[r2SCAN meta-GGA] TiAl2 in P6/mmm: average volume per atom = 15.9 Å^3/atom; vs observed: TiAl2 (Cmmm): volume = 16.09 Å³/atom (diffraction)
[SevenNet-0 (machine-learned potential)] HfRuTi2N4 in P4mm (remark: doubtful: it relaxed to a cell whose proportions differ from the given one's by over 8%): average volume per atom = 10.6 Å^3/atom
[BLYP] NiCuAl in I4mm: average volume per atom = 12.7 Å^3/atom
[DFT-LDA] ordered AlP0.5Sb0.5 in R-3m: average volume per atom = 19.1 Å^3/atom
[r2SCAN+rVV10] ordered Na2.5Li0.5BP2 in P2_1: average volume per atom = 21.1 Å^3/atom
[GGA-PBE] TbFe4Ni6Si2 in P4/nmm: average volume per atom = 12.3 Å^3/atom
[HSE06 hybrid DFT] LaInTe2 in R-3m: average volume per atom = 37.5 Å^3/atom
[r2SCAN+rVV10] Pb2TeSe in R-3m: average volume per atom = 31.4 Å^3/atom
[r2SCAN meta-GGA] LiNdPb6 in P4mm: average volume per atom = 28.4 Å^3/atom
[r2SCAN meta-GGA] BaMnN3 in Pbcm: average volume per atom = 15.7 Å^3/atom
[r2SCAN meta-GGA] CdMoTeO6 in P-421m: average volume per atom = 14.2 Å^3/atom; vs observed: volume = 14.05 Å³/atom (diffraction)
[GGA-PBEsol] ordered Ge0.5Si0.5C in P-4m2, [001] axis strained uniaxially by +0.5%: average volume per atom = 11.1 Å^3/atom
[r2SCAN+D4] orthorhombic Sb2Se3 in Pnma: average volume per atom = 28.1 Å^3/atom; vs observed: volume = 26.92 Å³/atom (diffraction)
[GGA-PBE] Tl2FeF5 in Cmc2_1: average volume per atom = 20.5 Å^3/atom
[r2SCAN meta-GGA] ordered ZnS0.5Se0.5 in P-6m2: average volume per atom = 17.7 Å^3/atom
[GGA-PBEsol] zinc blende BeTe: average volume per atom = 22.1 Å^3/atom
[r2SCAN+rVV10] AlN: average volume per atom = 10.4 Å^3/atom; vs observed: volume = 10.43 Å³/atom (diffraction)
[r2SCAN meta-GGA] Zr4PdZn in Cmmm: average volume per atom = 20.3 Å^3/atom
[r2SCAN+rVV10] InSiSe3 in P2_1/c: average volume per atom = 25.2 Å^3/atom
[r2SCAN meta-GGA] Sc4IrB2As in I4/mcm: average volume per atom = 15.8 Å^3/atom
[r2SCAN meta-GGA] Sr2AgZn2P3 in P-3m1: average volume per atom = 21.8 Å^3/atom
[r2SCAN+SOC] tetragonal YC2 in I4/mmm, pressurized to 6 GPa: average volume per atom = 13.3 Å^3/atom; vs observed: YC2 (I4/mmm) at ambient pressure: volume = 13.95 Å³/atom (diffraction)
[GGA-PBE] NbMn2As in Fm-3m: average volume per atom = 13.0 Å^3/atom
[r2SCAN+rVV10] Nb2O2Cl3F in C2: average volume per atom = 18.9 Å^3/atom
[r2SCAN meta-GGA] VH in I-4m2, nonmagnetic calculation: average volume per atom = 7.8 Å^3/atom
[r2SCAN meta-GGA] Ir6Al7Si5 in Cm, nonmagnetic calculation: average volume per atom = 14.7 Å^3/atom
[HSEsol] Ga2TeS2 in I4_1md: average volume per atom = 25.2 Å^3/atom
[GGA-PBEsol] NbGa3 in I4/mmm: average volume per atom = 15.4 Å^3/atom; vs observed: volume = 15.69 Å³/atom (diffraction)
[MACE-MPA-0 (machine-learned potential)] cubic SrHfO3 in Pm-3m: average volume per atom = 14.2 Å^3/atom
[HSE06 hybrid DFT] RbLuW2O8 in I-4: average volume per atom = 14.1 Å^3/atom
[GGA-PBE] marcasite FeTe2: average volume per atom = 21.2 Å^3/atom; vs observed: volume = 21.44 Å³/atom (diffraction)
[r2SCAN meta-GGA] CsP2O4N in Cm: average volume per atom = 16.3 Å^3/atom